DFT results

Formula, Space group, System, Functional, Remark, Result, observed
Ba₄AgAu₃, "Pmm2, #25", -, r2SCAN, -, permittivity at 633 nm (ε1) -3.9; permittivity at 633 nm (ε2) 6.8, -
Ga3Al2P5, C2, "(100) surface, 8.6 Å film", r²SCAN+D3(BJ), -, surface electron affinity 3.54 eV, -
NiPdS₄, "C2/c, #15", -, r²SCAN+rVV10, -, mean Bader charge (Ni) 0.59 e; mean Bader charge (Pd) 0.38 e; mean Bader charge (S) -0.24 e, -
LaCuO2, R-3m, -, optB86b-vdW, -, magnetic moment 0.00 μB/atom, -
Cs2MnF5, P4/mmm, -, r²SCAN+U, -, shear modulus 12.9 GPa; Young's modulus 32.7 GPa; Poisson ratio 0.27; density 3.97 g/cm³; hydrostatic bulk modulus 21.5 GPa; universal anisotropy index 1.2, -
indium antimonide-I, -, -, rev-vdW-DF2, without LO-TO splitting, highest zone-center phonon 168 cm-1, "highest zone-centre phonon 179.6 cm⁻¹ (zincblende, 300 K, polarized micro-Raman)"
D023 titanium trialuminide, -, -, r2SCAN, -, bulk modulus 116 GPa, "TiAl3 (tI8, I4/mmm): bulk modulus 105.6 GPa (polycrystal, average of single-crystal constants)"
2H-barium nickelate, -, "point defect Mg_Ni, 1 in 6", SOGGA, -, net spin moment of the cell 1.911 μB; largest spin moment on one atom 0.201 μB, -
ordered HgS₀.₂₅Se₀.₂₅Te₀.₅, "P3m1, #156", -, HSE06, -, theoretical band gap 0.00 eV, -
Sr₃Zn₄Sn₂, "C2/m, #12", -, r2SCAN, -, elastic constant (C11) 75.4 GPa; elastic constant (C12) 26.3 GPa; elastic constant (C13) 20.6 GPa; elastic constant (C22) 103 GPa; elastic constant (C23) 21.2 GPa; elastic constant (C33) 81.9 GPa, -
Cd₂SnO₄ (cadmium stannate), "Pbam, #55", -, r2SCAN, -, shear modulus 52.7 GPa; Young's modulus 142 GPa; Poisson ratio 0.35; density 7.62 g/cm³; hydrostatic bulk modulus 154 GPa; universal anisotropy index 0.98, -
Ba₃ZnP₃, "Cmce, #64", -, r²SCAN+rVV10, -, "electrons per atom (filled shells, Ba 5p) 6.0; band centre from the Fermi level (filled shells, Ba 5p) -12.80 eV; electrons per atom (filled shells, Zn 3d) 10; band centre from the Fermi level (filled shells, Zn 3d) -6.64 eV; electrons per atom (filled shells, P 3p) 4.7; band centre from the Fermi level (filled shells, P 3p) -1.17 eV", -
BaLuP₂O₈, "P3̄m1, #164", at 4 GPa, HSE06, -, density of states within about 0.4 eV of the Fermi level 0.613 states/eV per atom, -
Cs₂Ga₂P₂O, "C2/m, #12", -, r2SCAN, -, bulk modulus 34 GPa, -
BaYAgTe₃, "P2₁/m, #11", -, r²SCAN+rVV10, -, bulk modulus 37 GPa, -
Sr₂LaAl₂O₇, "I4/mmm, #139", -, r2SCAN, -, shear modulus 75.5 GPa; Young's modulus 195 GPa; Poisson ratio 0.29; density 5.53 g/cm³; hydrostatic bulk modulus 155 GPa; universal anisotropy index 0.10, -